Calculated properties

hexagonal NiTm2As2 (P6_3/mmc) / r2SCAN meta-GGA / colour CIELAB (L*) 70 / colour CIELAB (a*) -2 / colour CIELAB (b*) 1 / colour CIELAB (C*) 2
monoclinic Ga3Nb2Hf4C3 (C2/c) / r2SCAN meta-GGA / states at the Fermi level per eV per atom of its element (Hf 5d) 0.49 / states at the Fermi level per eV per atom of its element (Nb 4d) 0.67 / states at the Fermi level per eV per atom of its element (Ga 4s) 0.014 / states at the Fermi level per eV per atom of its element (Ga 4p) 0.14 / states at the Fermi level per eV per atom of its element (C 2p) 0.040
trigonal MnFrAtO6 (P312) / r2SCAN+U / electron mass (in the ab plane) 0.95 m_e / electron mass (along c) 2.0 m_e
rock-salt BiNp / DFT (PBEsol) / lattice constant a 6.266 Å / density 12.04 g/cm³ / mean distance to the nearest neighbour 3.133 Å; vs expt.: a = 6.373 Å (NaCl type (B1))
monoclinic Zn2CdS3 (Cc), at a pressure of 2 GPa / r2SCAN meta-GGA / lowest optical phonon at the zone centre (negative if imaginary) 52.50 cm⁻¹ / mean electronic relative permittivity 5.482 / long-wavelength refractive index (mean over directions) 2.341
triclinic ZnRbBP2O8 (P-1), electrons in the conduction band / r2SCAN + SOC / Seebeck coefficient at 900 K (doping 1e+18 per cm³) -563 μV/K / Seebeck coefficient at 900 K (doping 1e+19 per cm³) -366 μV/K / Seebeck coefficient at 900 K (doping 1e+20 per cm³) -180 μV/K
tetragonal NbCs2OCl5 (I4mm) / r2SCAN+rVV10 / hole mass (in the ab plane) 3.9 m_e / hole mass (along c) 2.2 m_e
claudetite I (As2O3) / DFT (PBEsol) / lattice constant a 4.515 Å / lattice constant b 12.830 Å / lattice constant c 6.728 Å / cell angle β 126.27 degrees; vs expt.: a = 4.546, b = 13.001 Å (X-ray diffraction, on the paper's own axes)
ZrPd5Ga (P4/mmm) / MACE-MPA-0 (machine-learned potential) / bulk modulus 147 GPa
trigonal Nb6CN5 (P-3m1) / HSE06 hybrid DFT (remark: without LO-TO splitting) / highest zone-center phonon frequency 708 cm-1
orthorhombic Mg2PbCdO4 (Pmm2) / r2SCAN+rVV10 / volume 16.0 Å³/atom
Ir2FeGa (Fm-3m) / r2SCAN meta-GGA / net magnetic moment 1.14 μB/atom
trigonal KPS2 (P-3m1) / PET-OMat-S+D3(BJ) (machine-learned potential) / shear modulus (Hill average) 30.88 GPa / Young's modulus (Hill average) 77.14 GPa / elastic constant C11 89.23 GPa / elastic constant C12 28.45 GPa / elastic constant C13 30.87 GPa / elastic constant C33 103.8 GPa
WZ GaAs, gallium self-interstitial (Ga_i) / r2SCAN with HSE06 band edges (remark: further charges may be stable) / transition level above valence band (+1/0) 1.34 eV / transition level below conduction band (+1/0) 0.01 eV
triclinic Zn2HgRb2Cl6 (P-1) / r2SCAN+rVV10 / energy above hull 56 meV/atom / cohesive energy 2.84 eV/atom / density 3.61 g/cm³ / formation energy with spin-orbit coupling -1.591 eV/atom
HfPtSe3Te (P3m1) / vdW-DF / volume 27.7 Å³/atom